{"compound": "Bi2Cu5B4O14", "space_group": "P-1", "method": "r2SCAN", "mean force-constant self-term for Bi [N/m]": 210, "mean force-constant self-term for Cu [N/m]": 234, "mean force-constant self-term for B [N/m]": 615, "mean force-constant self-term for O [N/m]": 312}
{"compound": "Ac3ScRh2O9", "space_group": "P-3m1", "method": "r2SCAN shifted to the HSE06 gap", "static index of refraction (electronic only)": 2.26, "optical permittivity ε_opt": 5.10, "index of refraction at 589 nm": 2.32, "birefringence Δn at long wavelengths": 0.002, "birefringence at a wavelength of 589 nm": 0.002, "Abbe value": 26}
{"compound": "Sc3Co8Ga", "space_group": "R3m", "method": "r2SCAN", "Sc 3d PDOS per atom integrated over occupied states": 2.0, "centre of gravity of the occupied Sc 3d states with respect to the Fermi energy [eV]": -2.31, "Co 3d PDOS per atom integrated over occupied states": 7.8, "centre of gravity of the occupied Co 3d states with respect to the Fermi energy [eV]": -2.67, "Ga 4s PDOS per atom integrated over occupied states": 1.3, "centre of gravity of the occupied Ga 4s states with respect to the Fermi energy [eV]": -7.18}
{"compound": "RuRh2Zn", "space_group": "P4/mmm", "method": "HSE12s", "electronic DOS in a window of about ±0.2 eV centered on the Fermi energy [states/eV per atom]": 0.473, "⟨vF⟩ [10⁵ m/s]": 5.795}
{"compound": "Cr2BeB2", "space_group": "P4/mbm", "method": "r2SCAN", "total magnetic moment per atom [μB/atom]": 0.4}
{"compound": "BaTe2O6", "space_group": "Cmcm", "method": "r2SCAN + spin-orbit coupling", "valence-band spin splitting [meV]": 0.00, "coefficient α of the SOC-induced valence-band spin splitting [eV Å]": 0.00, "spin-splitting energy ΔE (CB) [meV]": 0.00, "conduction-band spin-splitting coefficient α [eV Å]": 0.00}
{"compound": "wurtzite lithium bromide", "space_group": "P63mc", "system": "at 3 GPa", "method": "PBEsol", "remark": "without LO-TO splitting", "highest optical phonon frequency at Γ [cm^-1]": 383, "measured": "LiBr (Fm-3m): highest zone-centre phonon = 170 cm⁻¹ (film, far-infrared transmission)"}
{"compound": "Zr3Ni3Sb4", "space_group": "I-43d", "method": "r2SCAN", "incompressibility [GPa]": 128}
{"compound": "TaW3Mo4Ru4Pt4", "space_group": "Immm", "method": "PET-OMat-S (machine-learned potential)", "volume per atom [Å³/atom]": 15}
{"compound": "C30H36Cl4Mn2N6", "space_group": "P-1", "method": "r2SCAN+rVV10", "electron effective mass me* at 3° to [1−10] [m_e]": 5.9}
{"compound": "Hf4TiZn", "space_group": "P4/mmm", "method": "r2SCAN", "Drude plasma energy ħΩ_p [eV]": 3.09, "r.m.s. Fermi speed [×10⁵ m/s]": 3.01, "ρλ [×10⁻¹⁶ Ω m²]": 17.0, "lowest Drude plasma frequency [eV]": 2.67, "largest principal plasma frequency [eV]": 3.28, "product of resistivity and electron mean free path along the most favourable axis [×10⁻¹⁶ Ω m²]": 14.7}
{"compound": "CdIn4As4Te", "space_group": "P-3m1", "method": "r2SCAN+rVV10", "remark": "the magnetic order is undecided", "total magnetic moment per atom [μB/atom]": 0.0}
{"compound": "GeSi3", "space_group": "P-4m2", "system": "substitutional Sb on the Ge site, under the most favorable growth conditions for the defect", "method": "r2SCAN with HSE06 band edges", "remark": "further charges may be stable", "energy of formation for net charge +1 with the electron chemical potential at the VBM [eV]": 0.21, "energy of formation for net charge 0 with the electron chemical potential at the VBM [eV]": 1.11}
{"compound": "orthorhombic distrontium germanide", "method": "PBEsol", "CBM effective mass [m_e]": 0.15}
{"compound": "KInI2", "space_group": "P4/mmm", "method": "r2SCAN+rVV10", "mh (∥ ab) [m_e]": 0.27, "mh* along c [m_e]": 0.26}
{"compound": "La2OS2", "space_group": "Cmc21", "method": "r2SCAN shifted to the HSE06 gap", "refractive index na at 589 nm": 2.48, "RI at 589 nm (along b)": 2.43, "c-axis refractive index at 589 nm": 2.46}
{"compound": "amorphous HfO2-TiO2 (molar ratio 57:43)", "method": "r2SCAN with HSE06's shift", "remark": "a learned potential made the glass", "theoretical E_Tauc [eV]": 4.126, "index of refraction at 633 nm": 2.223}
{"compound": "Zn2Ge2Bi3As", "space_group": "C2", "method": "PET-OMAD-S (machine-learned potential)", "remark": "without LO-TO splitting", "highest optical phonon frequency at Γ [cm^-1]": 233}
{"compound": "film of trigonal TiTe2(0001) on tetragonal Ga2AsP(100) [zincblende (110)]", "method": "r2SCAN+rVV10", "minimum distance across the interface d_min [Å]": 3.25, "interface dipole [eV]": 0.0380}
{"compound": "HgTe", "space_group": "F-43m", "method": "revPBE", "G (polycrystalline average) [GPa]": 12.7, "polycrystalline elastic modulus E [GPa]": 33.4, "ν (polycrystalline)": 0.313, "elastic tensor component C11 [GPa]": 39.5, "elastic tensor component C12 [GPa]": 24.9, "elastic tensor component C13 [GPa]": 24.9, "measured": "shear modulus = 14.7 GPa, Young's modulus = 39.4 GPa (290 K, Hill average from single-crystal stiffnesses), Poisson's ratio = 0.344 (isotropic average of measured elastic constants), C11 = 54.8 GPa (zincblende, 290 K), C12 = 38.1 GPa (zincblende, 290 K)"}
{"compound": "C6H16Cl2N12O", "space_group": "Cmc21", "method": "r2SCAN+rVV10", "electron effective mass along b [m_e]": 2.6, "electron mass parallel to the c-axis [m_e]": 2.7, "effective mass of electrons along the crystallographic a axis [m_e]": 3.9}
{"compound": "Ti6FeCo", "space_group": "I4/mmm", "method": "r2SCAN + spin-orbit coupling", "Co orbital moment for magnetization along the c axis [μB]": 0.040, "m_orb(Co) for M ∥ a [μB]": 0.041}
{"compound": "Si/SiGe (Ge fraction 0.8125) interface, pseudomorphic on Si0.75Ge0.25(001)", "method": "HSE06 + spin-orbit coupling", "CBM of Si0.1875Ge0.8125 relative to Si [eV]": 0.455, "VBM of Si relative to Si0.1875Ge0.8125 [eV]": -0.725, "theoretical Eg(Si) [eV]": 0.961, "theoretical Eg(Si0.1875Ge0.8125) [eV]": 0.692}
{"compound": "4H-SiC", "space_group": "P63mc", "system": "Cd on C's site, site 2b at 1/3 2/3 0.44", "method": "HSE06", "remark": "further charges may be stable", "zero-phonon line energy E_ZPL for capture of an electron by the defect with charge +2 [eV]": 1.71, "relaxation energy E_rel (electron capture, initial charge +2) [eV]": 0.25, "avg. phonon energy (e⁻ capture at q = +2) [meV]": 75, "lower-bound estimate of the Huang–Rhys parameter S for electron trapping in charge state +2": 3.3, "classical NMP barrier (e⁻ capture, initial charge state +2) [eV]": 2.14, "PL peak position for radiative electron capture by the +2 charge state [eV]": 1.46}